DFT results

## Sn3CdSr2 (space group Cm, no. 8)
rev-vdW-DF2 results
formation energy from the elements: -0.47 eV atom⁻¹

## CuZr3As (space group Cmcm, no. 63)
DFT (LDA) results
remark: doubtful: it includes the strain energy of another functional's geometry
formation energy from the elements: -0.45 eV atom⁻¹

## hexagonal cadmium selenide
BLYP results
formation energy from the elements: -0.68 eV atom⁻¹
experimental value: formation enthalpy = -144 kJ/mol (at 298 K, from vapour pressures and emf measurements)

## InSiS3 (space group C2/m, no. 12)
PBEsol+D3(BJ) results
remark: doubtful: it includes the strain energy of another functional's geometry
formation energy from the elements: -0.64 eV atom⁻¹

## VCs2S3 (space group Cmcm, no. 63)
r2SCAN+rVV10 results
formation energy from the elements: -1.41 eV atom⁻¹

## MgHg5SeTe5 (space group Cm)
r2SCAN+D3(BJ) results
formation energy from the elements: -0.33 eV atom⁻¹

## NbVO4 (space group Pmc21)
DFT (LDA) results
remark: doubtful: it includes the strain energy of another functional's geometry
formation energy from the elements: -2.67 eV atom⁻¹

## orthorhombic yttrium chromite
r2SCAN+U results
formation energy from the elements: -3.23 eV atom⁻¹